cubic PtMn$_4$Nb (F$\bar{4}$3m); r2SCAN; largest sphere-integrated spin magnetisation 2.93 μB; altermagnetic stabilisation energy, min E$_{other}$ − min E$_{AM}$ -33 meV per magnetic atom
InScB2N4 (P3m1), on the lattice of InAlB2N4; GW (G0W0 from r2SCAN); computed E$_{gap}$ 2.63 eV
rhombohedral ordered InAs$_{1.5}$P$_{1.5}$ (R3m); r2SCAN+rVV10; magnetic moment per atom 0.00 μB per atom
SrLa4Pd4 (I4/m); r2SCAN; average Bader volume of Sr 25.7 Å3; average Bader volume of La 27.6 Å3; average Bader volume of Pd 36.2 Å3
orthorhombic CoTiH$_3$ (Cmcm); r2SCAN; first-stage gravimetric H$_2$ release capacity 0.92 %
tetragonal Ag$_2$SrBaS$_2$F$_2$ (P4mm); r2SCAN; EFG tensor eigenvalue V$_{zz}$ for Ag 1.33 ×10²¹ V/m²; asymmetry parameter of the electric field gradient at Ag 0.35; EFG tensor eigenvalue V$_{zz}$ for Ba -0.012 ×10²¹ V/m²; asymmetry parameter of the electric field gradient at Ba 0.00; abs(C$_Q$) for Ba 0.066 MHz; highest-frequency Ba NQR line 0.033 MHz
triclinic Fr$_2$Cl$_{13}$ (P$\bar{1}$); r2SCAN+rVV10; enthalpy of formation -0.71 eV/atom
monoclinic Mn$_3$TeO$_8$ (C2/m); r2SCAN+U+rVV10; ΔE$_{hull}$ 1 meV/atom; mass density 5.49 g cm⁻³; formation energy per atom including spin-orbit coupling -1.707 eV/atom
NiAs-type scandium monotelluride, [1$\bar{1}$00]–[11$\bar{2}$0] shear strain: +1.5%; r2SCAN; average DOS within approximately ±0.2 eV of the Fermi level 0.778 states/eV per atom; strain energy E$_s$ 0.579 meV/atom; shear component of the stress tensor 0.466 GPa
monoclinic TiZr$_2$Se$_6$ (C2/m); r2SCAN + spin-orbit coupling (remark: The undoped crystal's own electrons and holes change the coefficient by 10 μV/K or more up to 10¹⁹ per cm³ at 300 K, up to 10²⁰ at 600 K and up to 10²⁰ at 900 K, and the second set's often at heavier doping and lower temperature too. Those values hang on the gap, and on giving electrons and holes the same relaxation time. r2SCAN usually makes a gap too narrow. HSE06 gives these bands a gap of 0.47 eV); largest principal value of the undoped σ/τ tensor at 300 K 0.50 ×10¹⁸ per Ω m s; largest principal value of the undoped σ/τ tensor at 600 K 4.1 ×10¹⁸ per Ω m s; largest principal value of the undoped σ/τ tensor at 900 K 10 ×10¹⁸ per Ω m s; undoped electrical conductivity normalised by relaxation time τ (second principal axis, 300 K) 0.41 ×10¹⁸ per Ω m s; undoped electrical conductivity normalised by relaxation time τ (second principal axis, 600 K) 3.2 ×10¹⁸ per Ω m s; undoped electrical conductivity normalised by relaxation time τ (second principal axis, 900 K) 8.0 ×10¹⁸ per Ω m s
Sr2PdCu3As4 (P-4m2); r2SCAN; enthalpy of formation -0.65 eV/atom
InSnVF6 (P1); r2SCAN+U+rVV10; ΔE$_{hull}$ 80 meV/atom; mass density 4.69 g cm⁻³; formation energy per atom including spin-orbit coupling -2.585 eV/atom
trigonal MoAl$_2$Sr$_3$O$_9$ (P$\bar{3}$m1), electrons; HSE06 + spin-orbit coupling; maximum PF/τ at 300 K 32 ×10¹⁰ W/(m K² s); maximum PF/τ at 600 K 53 ×10¹⁰ W/(m K² s); maximum PF/τ at 900 K 60 ×10¹⁰ W/(m K² s)
monoclinic C$_{14}$H$_{12}$FeN$_2$O$_6$ (C2/c); r2SCAN+rVV10; C 2p orbital occupancy per atom 2.4; occupied C 2p band centre relative to the VBM -7.13 eV; O 2p orbital occupancy per atom 4.5; occupied O 2p band centre relative to the VBM -6.01 eV
monoclinic Mn$_2$Ba$_2$As$_2$O (C2/m); r2SCAN; average Bader volume of Ba 26.4 Å3; average Bader volume of Mn 13.9 Å3; average Bader volume of As 33.0 Å3; average Bader volume of O 15.1 Å3
amorphous Sn57In20Ga14Al9 oxide; r2SCAN+rVV10 (remark: a learned potential made the glass); Cahill-Watson-Pohl minimum thermal conductivity at T = 300 K 0.99 W/m·K; Cahill-Pohl minimum thermal conductivity at high temperature 1.1 W/m·K; longitudinal wave velocity 5.30 km/s; shear wave speed 2.76 km/s
ilmenite-type magnesium metasilicate; revTPSS; a-axis lattice constant 4.756 Å; c lattice constant 13.618 Å; vs experimental value: a = 4.728, c = 13.559 Å (ilmenite type)
orthorhombic CoFe$_2$Si (Pmmm); r2SCAN; magnetic moment per atom 1.43 μB per atom; vs experimental value: CoFe2Si (F-43m): saturation moment per atom 1.22 μB (polycrystal, 5 K, SQUID magnetometry at 5 T)
monoclinic GaAuSi (C2/m); r2SCAN; EFG tensor eigenvalue V$_{zz}$ for Ga -7.21 ×10²¹ V/m²; asymmetry parameter of the electric field gradient at Ga 0.35; abs(C$_Q$) for Ga 29.8 MHz; highest-frequency Ga NQR line 15.2 MHz; EFG tensor eigenvalue V$_{zz}$ for Si -2.79 ×10²¹ V/m²; asymmetry parameter of the electric field gradient at Si 0.52
rhombohedral Al$_7$La$_6$ (R$\bar{3}$m); PET-OMAD-S (machine-learned potential); lowest optical phonon frequency at Γ (imaginary shown as negative) 36.51 cm^-1
orthorhombic Tm$_2$BaS$_4$ (Pnma); r2SCAN+rVV10 and r2SCAN; effective LO phonon energy ħω_LO 37 meV
tetragonal Pd$_9$Co$_2$Cr (P4/mmm); r2SCAN; shear elastic modulus 56.2 GPa; Young modulus 152 GPa; ν 0.35; mass density 10.8 g cm⁻³; B 173 GPa; universal anisotropy factor A$_U$ 1.5
monoclinic SnLi$_2$Se$_3$ (Cc), (11$\bar{1}$) face, Sn-terminated, with Li beneath, from the bulk band edges; HSE06; surface EA 4.15 eV
trigonal Ca$_3$SeS$_2$ (P$\bar{3}$m1), Se vacancy (VSe), at the defect's most favorable μ limit; r2SCAN with HSE06 band edges (remark: further charges may be stable); formation energy at the VBM for charge state +2 -3.75 eV; formation energy at the VBM for charge state +1 -2.23 eV; formation energy at the VBM for charge state 0 0.35 eV
cubic Fe(110) on an orthorhombic CaAg(001) substrate; r2SCAN+rVV10; ideal work of separation 2.48 J/m^2; shortest nearest-neighbor distance across the interface 2.63 Å; contact potential difference (CPD) 1.87 eV
monoclinic XeF$_4$(10$\bar{2}$) on a tetragonal CuGaSe$_2$(110) substrate; r2SCAN+rVV10; ideal work of separation 1.15 J/m^2; shortest nearest-neighbor distance across the interface 1.77 Å; interface dipole barrier 2.39 eV
orthorhombic NbBaO$_3$ (Cmmm), constrained to the SrNbO$_3$ lattice; TM; computed E$_{gap}$ 0.00 eV
β-silicon nitride (P6$_3$/m), N vacancy (VN); PBE0; trap level E$_t$ − E$_v$ (+/3+) 0.94 eV; trap level E$_t$ − E$_v$ (0/+) 3.23 eV; acceptor ionization energy (-/0) 3.39 eV; trap level E$_t$ − E$_v$ (2-/-) 5.44 eV; trap level E$_t$ − E$_v$ (3-/2-) 5.81 eV
Ba6PdPtAu (P-31c); r2SCAN; EFG tensor eigenvalue V$_{zz}$ for Ba -6.62 ×10²¹ V/m²; asymmetry parameter of the electric field gradient at Ba 0.89; abs(C$_Q$) for Ba 37.8 MHz; highest-frequency Ba NQR line 21.2 MHz; EFG tensor eigenvalue V$_{zz}$ for Pd -0.56 ×10²¹ V/m²; asymmetry parameter of the electric field gradient at Pd 0.00
cubic ordered Hf$_{0.25}$Ti$_{0.75}$P (Pm$\bar{3}$m), constrained to the HfZr$_3$P$_4$ lattice; r2SCAN+rVV10+SOC; average DOS within approximately ±0.2 eV of the Fermi level 0.724 states/eV per atom
Cu(001) on TiO2(101) (anatase structure); r2SCAN+rVV10; interfacial separation 1.76 Å
monoclinic InLiTeS (Cc); r2SCAN+rVV10; conduction-band density-of-states effective mass 0.28 mₑ; effective DOS N$_c$ (T = 300 K) 3.6e+18 cm^-3; gap to the next-higher conduction band 0.85 eV; hole effective mass 0.78 mₑ; m$_{dh}$* 1.5 mₑ; N$_V$ (300 K) 4.5e+19 cm^-3